Simulation summary

According to DFT-PBEsol, Al3CoRh2 [P-3m1] has a bulk modulus B0 of 206 GPa. At the DFT-r2SCAN level, Bi2Mn2Te5 [P-3m1] shows a formation energy of -0.38 eV atom⁻¹. According to DFT-r2SCAN, Li2MgAl [F-43m] has an electrical resistivity due to phonon scattering at 300 K in the direction of highest conductivity, calculated with r²SCAN of 7.77 micro-ohm cm, a r2SCAN electrical resistivity anisotropy ratio (max/min) of 1, a phonon-limited resistivity at 77 K from the Ziman formula (r2SCAN) of 0.86 micro-ohm cm, a temperature coefficient of the phonon-limited resistivity at 300 K in r2SCAN of 0.39 % per K, an electron transport lifetime τtr at 300 K (Drude model, r2SCAN) of 15.8 fs and an unscreened plasma frequency ωp from the r²SCAN functional of 6.31 eV. At the DFT-PBEsol level, CsCl-type MgSc shows an EPC constant λ of 0.333 and a mean free path le of conduction electrons at 300 K of 4.213 nm. At the DFT-PBE level, C2NbSi [P63mc] shows a lowest q = 0 optical phonon frequency ν_opt (minus sign if imaginary) of 84.23 1/cm. According to r2SCAN linear response, Monte Carlo, CuFeO(PO4) [C2/c] (transition: Néel) has a Néel point calculated by the linear-response method of 249 K. At the DD-r2SCANH with spin-orbit coupling level, Cs2O3Pb [Cmcm] shows a calculated electronic band gap of 3.99 eV. At the r2SCAN+rVV10 level, IrNaS2 [P63/mmc] (remark: without LO-TO splitting) shows a highest Γ-point phonon frequency of 356 1/cm. At the r2SCAN, for the best-conducting or the mean polarisation level, SbSc2 [P4/nmm] (remark: above a zero of ε1 at 1.02 eV that is too damped to count) shows a ħω_p of the lowest plasmon (most conductive polarisation or polarisation average) of 15.27 eV. At the GW (G₀W₀@LDA) level, PbSe [Fm-3m] (with the lattice vectors of BaSe) shows a calculated minimum vertical band gap of 0.998 eV. When unstrained PbSe (rocksalt, Fm-3m) is measured, the smallest direct gap is 0.29 eV (300 K). According to DFT-HSE06, Au2O4Sr [I41/a] has a calculated minimum direct band gap of 3.27 eV. According to GLLB-SC, rock-salt INa has a calculated minimum vertical band gap of 6.745 eV. When it is measured, the band gap is 5.9 eV (300 K, Tl-activated scintillator). At the DFT-r2SCAN level, Pt2Ga3 [P-3m1] shows a mean atomic volume of 16.4 Å³/atom. In experiments on it, the volume is 15.95 Å³/atom (diffraction). According to DFT-r2SCAN, Br4KMn [I41/a] has a theoretical density of 3.32 g/cm^3, a decomposition energy ΔEd (compound minus competing phases) of 79 meV atom⁻¹ and a cohesive energy of 2.81 eV atom⁻¹. At the r2SCAN+rVV10 level, BaP3 [C2/m] shows a theoretical density of 3.89 g/cm^3 and a cohesive energy of 4.07 eV atom⁻¹. According to PET-OMat-S (machine-learned potential), AlNb3Ru2 [P4/mmm] has a lowest q = 0 optical phonon frequency ν_opt (minus sign if imaginary) of 83.83 1/cm.